DFT results

* UAu₂Si₂ (I4/mmm): LDA DOS within ~0.4 eV of E_F 1.566 states/eV per atom, highest spin moment of any atom 2.236 Bohr magnetons; vs lab value: ordered moment = 0.9 μB (tetragonal ThCr2Si2 type, single crystal, for U, 2 K, single-crystal neutron diffraction with bulk magnetization)
* CaRhGa₄ (Pmma): r2SCAN ⟨V_Bader⟩(Ca) 13.8 Å³, ⟨V_Bader⟩(Rh) 20.1 Å³, ⟨V_Bader⟩(Ga) 18.6 Å³
* Rb2CuCl2F4 (I4/mmm): r2SCAN calculated band gap E_g 1.06 eV
* K2LiVO4 (C2/m), at 300 K: r2SCAN intragrain lattice thermal conductivity along b for a grain size of 100 nm 1.0 W m⁻¹ K⁻¹
* ScNb₃(PO₄)₆ (R3): r2SCAN EFG tensor eigenvalue V_zz for Sc 0.77 ×10²¹ V/m², η_Q(Sc) 0.00, Sc quadrupolar coupling constant C_Q (absolute value) 4.12 MHz, frequency of the uppermost Sc NQR line 0.882 MHz
* chalcopyrite MgGeAs₂, +2.4% (100) biaxial strain: r2SCAN cell volume per atom 25.2 Å^3/atom
* IrSbAs (P2₁/c), vacant Sb site (Va_Sb): r2SCAN with HSE06 band edges (remark: further charges may be stable) emission linewidth at 300 K for electron capture by the 0 charge state 0.21 eV
* Na3LiPu2Te6 (C2/m): r2SCAN+rVV10 hull distance 59 meV/atom, E_coh 3.44 eV per atom, ρ 5.96 g/cm³, ΔE_f with SOC -1.155 eV per atom
* CoPt3Cu4 (C2): PBEsol (remark: doubtful: it relaxed to a cell whose proportions differ from the given one's by over 8%) DOS within ~0.4 eV of E_F 0.888 states/eV per atom, near-E_F spin polarization -46.59 %, highest spin moment of any atom 1.738 Bohr magnetons
* SbS2 (C2/m), +3% biaxial strain in the (001) plane: rev-vdW-DF2 cell volume per atom 24.1 Å^3/atom
* Y3AgAu (Cmcm): r2SCAN first-neighbor distance r(Y–Ag) 3.08 Å, first-neighbor distance r(Y–Au) 3.11 Å
* film of TlAsS₂(001) [P2₁/c] on molybdenum disulfide (0001) [R3m]: r2SCAN+rVV10 work of separation per unit area 0.33 J m-2, d_min (film–substrate) 3.23 Å, interface dipole -0.30 eV